Computed values

Rb2ZnNp2S6 (space group C2/m)
functional: r2SCAN+rVV10
ΔH_f: -1.54 eV atom⁻¹

monoclinic Sr₃NiIn₃ intermetallic (space group C2/m, No. 12)
functional: DFT (r2SCAN)
ΔH_f: -0.42 eV atom⁻¹

MgNiF6 (space group R-3)
functional: r2SCAN+U+rVV10
ΔH_f: -2.41 eV atom⁻¹

orthorhombic La₃Ru₃Al intermetallic (space group Cmcm, No. 63)
functional: DFT (r2SCAN)
ΔH_f: -0.34 eV atom⁻¹

trigonal uranium bismuth oxide UBi₂O₆ (space group P-3m1, No. 164)
functional: r2SCAN+D4
remark: doubtful: it includes the strain energy of another functional's geometry
ΔH_f: -2.21 eV atom⁻¹

tetragonal Pt₂Pd₃ intermetallic (space group I4/mmm, No. 139)
functional: rev-vdW-DF2
remark: doubtful: it includes the strain energy of another functional's geometry
ΔH_f: -0.02 eV atom⁻¹

RbClF2 (space group R-3m)
functional: RPA@r2SCAN
ΔH_f: -1.73 eV atom⁻¹

orthorhombic TaW₃Ru₂ intermetallic (space group Cmmm, No. 65)
functional: DFT (r2SCAN)
ΔH_f: 0.05 eV atom⁻¹

Cr₁.₅Co₀.₅B (space group I4/mcm, No. 140), chemically disordered alloy
functional: DFT (r2SCAN)
ΔH_f: -0.18 eV atom⁻¹

orthorhombic yttrium silver telluride YAg₅Te₄ (space group Immm, No. 71)
functional: r2SCAN+rVV10
ΔH_f: -0.39 eV atom⁻¹

Fe2CoRhP2 (space group Pmc21)
functional: DFT (r2SCAN)
ΔH_f: -0.46 eV atom⁻¹

tetragonal lanthanum copper tin antimonide LaCu₂SnSb (space group P4/nmm, No. 129)
functional: DFT (PBEsol)
ΔH_f: -0.56 eV atom⁻¹

trigonal magnesium zirconium nitride Mg₂ZrN₂ (space group P-3m1, No. 164)
functional: r2SCAN+SOC
ΔH_f: -1.20 eV atom⁻¹

trigonal calcium iron copper arsenide CaFeCuAs₂ (space group P3m1, No. 156)
functional: DFT (r2SCAN)
ΔH_f: -0.58 eV atom⁻¹

monoclinic In₂GaAlSb₂As₂ (space group Cm, No. 8), 4:4 superlattice
functional: PET-OMAD-S (machine-learned potential)
ΔH_f: -0.15 eV atom⁻¹

orthorhombic sodium nitride Na₃N (space group Pnma, No. 62)
functional: DFT (r2SCAN)
ΔH_f: 0.22 eV atom⁻¹

Mn5Si3-type Zr₅Si₃
functional: DFT (r2SCAN)
ΔH_f: -0.87 eV atom⁻¹
experimental value: formation enthalpy -147 kcal/mol (hexagonal)

tetragonal zinc molybdenum oxide ZnMoO₄ (space group I4₁/a, No. 88)
functional: DFT (r2SCAN)
ΔH_f: -1.94 eV atom⁻¹
experimental value: ZnMoO4 (P-1): formation enthalpy -1139.7 kJ/mol

rhombohedral zinc indium aluminum selenide Zn₃InAlSe₆ (space group R3, No. 146)
functional: r2SCAN+D4
remark: doubtful: it includes the strain energy of another functional's geometry
ΔH_f: -0.84 eV atom⁻¹

MgZnS2 (space group I-42d)
functional: DFT-LDA
remark: doubtful: it includes the strain energy of another functional's geometry
ΔH_f: -1.19 eV atom⁻¹

monoclinic Ti₈Co₆PdPt intermetallic (space group P2/m, No. 10)
functional: SevenNet-l3i5 (machine-learned potential)
ΔH_f: -0.50 eV atom⁻¹

RbV3O6(SeO3)2 (space group P63)
functional: DFT (r2SCAN)
ΔH_f: -1.95 eV atom⁻¹

tetragonal Mg₃CoPt₁₂ intermetallic (space group P4/mmm, No. 123)
functional: DFT (r2SCAN)
ΔH_f: -0.50 eV atom⁻¹

orthorhombic B₄PAs₂Sb (space group Pmm2, No. 25)
functional: DFT (r2SCAN)
ΔH_f: -0.04 eV atom⁻¹

trigonal La₃ZnGa₂ intermetallic (space group P-3m1, No. 164)
functional: DFT (r2SCAN)
ΔH_f: -0.54 eV atom⁻¹

fluorite-type LaH₂
functional: r2SCAN+rVV10
ΔH_f: -0.75 eV atom⁻¹
experimental value: formation enthalpy -48.3 kcal/mol (298 K)

orthorhombic-I HfO2 (space group Pbca)
functional: DFT-LDA
remark: doubtful: it includes the strain energy of another functional's geometry
ΔH_f: -4.11 eV atom⁻¹
experimental value: HfO2 (monoclinic, P21/c): formation enthalpy -1144.7 kJ/mol (298 K)

tetragonal mercury gallium aluminum telluride HgGaAlTe₄ (space group I-4, No. 82)
functional: r2SCAN+D3(BJ)
ΔH_f: -0.40 eV atom⁻¹

AuSb2H4F16 (space group P-1)
functional: r2SCAN+rVV10
ΔH_f: -2.01 eV atom⁻¹

orthorhombic ZrAuAl₂ intermetallic (space group Cmcm, No. 63)
functional: DFT (r2SCAN)
ΔH_f: -0.58 eV atom⁻¹

rock-salt RbH (space group Fm-3m, No. 225)
functional: revPBE
ΔH_f: -0.11 eV atom⁻¹
experimental value: formation enthalpy -52.3 kJ/mol (powder, tabulated standard enthalpy of formation)

rhombohedral potassium thallium yttrium bromide KTl₂YBr₆ (space group R3, No. 146)
functional: r2SCAN+rVV10
ΔH_f: -1.62 eV atom⁻¹